Computed values

| Crystal | Space group | System | Functional | Remark | Result | measured |
|---|---|---|---|---|---|---|
| TaRuRhPt | Pmmm | - | r2SCAN | - | states at Fermi level with spin-orbit coupling 0.43 per eV per atom; cohesive energy with spin-orbit coupling 6.62 eV/atom | - |
| Ba2OsOF6 | Cc | - | r2SCAN | - | electron effective mass 0.50 electron masses | - |
| Si0.125Ge0.875/In0.125Ga0.875As0.875P0.125 heterostructure (substrate: GaAs(110)) | - | - | HSE06 + SOC | - | hole barrier from the first layer into the second 0.492 eV; calculated first layer's gap 0.764 eV; calculated second layer's gap 1.231 eV | - |
| Fe2Co3Ga | P-3m1 | - | r2SCAN | - | shear modulus 113 GPa; Young's modulus 286 GPa; Poisson ratio 0.27; density 8.68 g/cm³; hydrostatic bulk modulus 209 GPa; universal anisotropy index 0.73 | - |
| hexagonal lanthanum zinc gallium selenide La3ZnGaSe7 | P63, No. 173 | aluminum on the zinc site | r2SCAN+rVV10 with HSE06 band edges | - | emission width at 300 K (electron capture at charge +1) 0.41 eV | - |
| wolframite-type MgMoO4 | - | - | HSE06 | - | calculated widest gap near the Fermi level 3.959 eV; calculated gap between filled and empty levels 3.959 eV | MgMoO4 (C2/m): optical gap = 4.97 eV (the energy at which the edge's Urbach tails converge, from 100 to 500 K, by optical absorption, on a single crystal) |
| triclinic gallium aluminum oxide Ga3AlO6 | P-1, No. 2 | magnesium on the aluminum site | r2SCAN with HSE06 band edges | further charges may be stable | transition level above valence band (0/-1) 1.29 eV; transition level below conduction band (0/-1) 3.35 eV | - |
| alpha-YSF | P4/nmm, No. 129 | nitrogen on the sulfur site, at the chemical potential limit most favorable to the defect | r2SCAN with HSE06 band edges | - | formation energy with Fermi level at valence band top (charge +1) 1.65 eV; formation energy with Fermi level at valence band top (charge -1) 3.43 eV | - |
| PbO | Aem2 | - | HSE06 | - | calculated band gap 2.6 eV | PbO (phase not stated): band gap = 2.0 eV (indirect) |
| trigonal bismuth indium selenide Bi4In2Se9 | P-3c1, No. 165 | - | derived from AMSET without the carriers' screening of phonons (r2SCAN's bands fitted to HSE06's, with spin-orbit coupling), and from the phonons' Boltzmann equation (r2SCAN+rVV10) | - | peak figure of merit with holes at 600 K for the lattice scaled from 300 K 0.315 | - |
| monoclinic hafnium vanadium nitride Hf2VN4 | C2/m, No. 12 | - | r2SCAN+rVV10 | - | calculated band gap 0.2 eV | - |
| orthorhombic C5H5BrClN | Pca21, No. 29 | - | r2SCAN+rVV10 | - | electron effective mass 5.80 electron masses | - |